First-principles data

r2SCAN run on CsCl-type RuSi finished: Ru 4d projected DOS at the Fermi level (states/eV per Ru atom) = 0.11, Si 3p projected DOS at the Fermi level (states/eV per Si atom) = 0.049
HSE06 run on HfO4Zr in Pc, monoclinic, Sr incorporated on the Hf sublattice neighboring Sc incorporated on the Hf sublattice (SrHf–ScHf), atomically ordered alloy (remark: the host may rearrange around Sc_Hf–Sr_Hf(+2); shallow levels aren't counted) finished: most positive stable charge state = 2 e
r2SCAN+U, scaled to measurement run on orthorhombic CaMgO7Si2Sr in Cmm2, orthorhombic finished: r²SCAN+U emission energy Eem of Mn²⁺ = 2.34 eV
evGW@r2SCAN run on K2Sn2TeSe5 in P1 finished: calculated bandgap energy = 2.66 eV
r2SCAN run on monoclinic P2Pt8Sr in C2/m, monoclinic finished: C44 = 71.7 GPa, C55 = 70.9 GPa, C66 = 52.3 GPa, C15 = 1.4 GPa, C25 = -10.2 GPa, C35 = 23.2 GPa
r2SCAN run on KLaF4 in Pnma finished: DOS effective mass md* of the conduction band = 34 m_e, electron effective density of states (Nc) at 300 K = 5.1e+21 per cm³, energy of the next conduction band above the lowest one = 0.00 eV, mh* = 18 m_e, hole DOS mass mdh = 19 m_e, valence band effective density of states Nv at 300 K = 2.1e+21 per cm³
r2SCAN run on orthorhombic IrMgY in Pnma, orthorhombic finished: unscreened Drude plasma energy = 3.61 eV, lowest of the three principal unscreened plasma energies = 3.46 eV, lowest plasmon energy = 13.03 eV, quasi-static Q_LSPR (−ε1/ε2) at 633 nm = 0.07, absorptance averaged over the solar spectrum in the opaque limit = 42 %, T_lum (film thickness 10 nm) = 23 %
r2SCAN+D4 run on CsMnBr3 in P63/mmc finished: length of lattice vector a = 7.623 Å, c lattice constant = 6.430 Å; vs experiment: a = 7.618, c = 6.519 Å (powder X-ray diffraction)